First-principles data

* intermetallic W2NbRu2Cu in P4mm: hybrid DFT (HSE06) calculated band gap 0.00 eV
* Cs3Ag2AcF9 in P-3m1: DFT (r2SCAN) calculated band gap 0.00 eV
* hexagonal LiO in P63/mmc, +2% biaxial strain in the (11-20) plane: DFT (LDA) calculated band gap 1.99 eV; vs observed: unstrained LiO (P63/mmc): optical gap 3.0 eV (powder, 295 K, UV/Vis diffuse reflectance)
* NaSmP2S6 in P21/c, on the r2SCAN structure: B3LYP (remark: 4f levels left out) calculated band gap 4.19 eV
* K3TeO4F in P-43m: hybrid DFT (HSE06) calculated band gap 5.08 eV
* ordered In0.5Al0.5Se in C2/c: hybrid DFT (HSE06) calculated band gap 0.57 eV
* PbCd2SeTe2 in P3m1: vdW-DF2 calculated band gap 0.00 eV
* InB5P6 in R3: DFT (LDA) calculated band gap 0.99 eV